First-principles data

The (11-20) surface plane of HgCaBr2 in R-3m (t_film = 18.7 Å) was studied in HSE06 hybrid DFT (remark: doubtful: the result may owe much to the strain of another method's geometry), where its calculated band gap E_g equals 2.03 eV.
Within HSE06 hybrid DFT, Cu3CaRb2F12 in C2/m is found to have a calculated band gap E_g of 0.00 eV.
Ba2RuAgN in P4/mmm was studied in HSE06 hybrid DFT, where its calculated band gap E_g equals 0.00 eV.
Within HSE06 hybrid DFT, V2CrNa2Se6 in C2/m is found to have a calculated band gap E_g of 0.00 eV.
BaTlAs in P3m1 was studied in r2SCAN meta-GGA, where its calculated band gap E_g equals 1.27 eV.
Sn2RuNiNb2 in I-42d was studied in HSE06 hybrid DFT, where its calculated band gap E_g equals 0.57 eV.
GaRu3Y2 in P63/mmc was studied in r2SCAN meta-GGA, where its calculated band gap E_g equals 0.00 eV.
Within HSE06 hybrid DFT, Ag4CdCl8 in R-3 is found to have a calculated band gap E_g of 0.00 eV.
Within r2SCAN meta-GGA, Sr7CaIr2O12 in R32 is found to have a calculated band gap E_g of 0.15 eV.
Within HSE06 hybrid DFT, ThTcCl in R-3m is found to have a calculated band gap E_g of 0.00 eV.
Ag3Ni3Ru2 in Pmm2 was studied in r2SCAN meta-GGA, where its calculated band gap E_g equals 0.00 eV.
Sc3HfZr4 in Pmn21 was studied in r2SCAN meta-GGA, where its calculated band gap E_g equals 0.00 eV.
Within HSE06+D3, InCdPS in R3m is found to have a calculated band gap E_g of 1.68 eV.
Ru2MnCsO8 in P-1 was studied in r2SCAN meta-GGA, where its calculated band gap E_g equals 0.49 eV.
InCeRb2Br6 in P21/c was studied in r2SCAN+U, where its calculated band gap E_g equals 2.11 eV.
Within HSE06 hybrid DFT, GeO2 in I-43m is found to have a calculated band gap E_g of 5.83 eV. In experiments on GeO2 (rutile, P42/mnm), the band gap is 4.68 eV (10 K, optical absorption).
Within AM05, Al2Cr3HfC2 in P3m1 is found to have a calculated band gap E_g of 0.00 eV.
Within r2SCAN meta-GGA, the (1 1 0) surface plane of LaAsP in P21/c (t_film = 10.1 Å) is found to have a calculated band gap E_g of 0.00 eV.
HfKSe2F in P21/m was studied in HSE06 hybrid DFT, where its calculated band gap E_g equals 2.09 eV.
paramontroseite VO2 in Pnma ((001) biaxial strain, ε = -1%) was studied in HSE06 hybrid DFT (remark: doubtful), where its calculated band gap E_g equals 1.15 eV. Experiment gives unstrained VO2 (P21/c) a band gap of 0.7 eV (300 K).
PbZn2As2 in P-3m1 was studied in r2SCAN meta-GGA, where its calculated band gap E_g equals 0.00 eV.
AlMgPd2 in P4/mmm was studied in AM05, where its calculated band gap E_g equals 0.00 eV.
The (1 0 0) surface plane of ordered Ba0.5Ca0.5 in P4/nmm (t_film = 7.0 Å) was studied in GGA-PBEsol, where its calculated band gap E_g equals 0.00 eV.
Within HSE06 hybrid DFT, NaSeO2 in P2/c is found to have a calculated band gap E_g of 2.68 eV.